With PBEsol, we obtain for Ba2MnO4 (I4/mmm) a largest spin moment on one atom of 2.551 μB. Experiment gives CuCrO2 (R-3m) an ordered moment of 2.8 μB (single crystal, for Cr, 5 K, neutron diffraction). With HSE06, we obtain for CuCrO2 (P63/mmc) (spins 90° spiral) a largest spin moment on one atom of 2.896 μB. Calculations on substitutional Li on the Cu site in CuAuF5 (C2/c) (1 of 4 replaced) with rVV10 yield a largest spin moment on one atom of 0.607 μB. With r2SCANh, we obtain for EuFCl (P4/nmm) (+2% [001] uniaxial strain) a largest spin moment on one atom of 6.624 μB. With HISS, we obtain for RbErO2 (R-3m) a largest spin moment on one atom of 2.968 μB. With HSE06, we obtain for the (110) surface plane of Ca2RuRhO6 (C2/m) (slab thickness = 8.9 Å) a largest spin moment on one atom of 1.254 μB. Calculations on NiZrF6 (Fm-3m) (under biaxial strain of -0.75% in the (001) plane) with PBE0-1/3 yield a largest spin moment on one atom of 1.835 μB, an energy relative to the unstrained cell of 1.376 meV/atom and a mean in-plane stress, positive in tension of -1.876 GPa. Calculations on Na3MnH6 (R-3) (under biaxial strain of -1.2% in the (11-20) plane) with r2SCAN yield a largest spin moment on one atom of 1.671 μB, an energy relative to the unstrained cell of 0.393 meV/atom and a mean in-plane stress, positive in tension of -0.850 GPa.